Calculated properties

r2SCAN+rVV10 run on triclinic C₁₉H₁₆N₄S (P1̄) finished: ΔEf = 0.04 eV/atom
vdW-DF3-opt2 run on Sr6Pb12(OH)4S15Br2 (C2/m) finished: ΔEf = -1.26 eV/atom
r2SCAN+U run on orthorhombic iron(II) selenate (Cmcm) finished: ΔEf = -1.11 eV/atom
OFR2 run on tetragonal HfRhCuZn (I4̄m2) finished: ΔEf = -0.44 eV/atom
r2SCAN+rVV10 run on Cs5BaTaP4 (Cc) finished: ΔEf = -0.76 eV/atom
DFT-PBEsol run on tetragonal CaCrF₄ (I4/mcm) finished: ΔEf = -3.06 eV/atom
DFT-r2SCAN run on Mo3WO12 (P1) finished: ΔEf = -2.13 eV/atom
SevenNet-l3i5 (machine-learned potential) run on MgCu2-type ScNi₂ finished: ΔEf = -0.55 eV/atom [expt.: formation enthalpy -129 kJ/mol (powder, direct synthesis calorimetry)]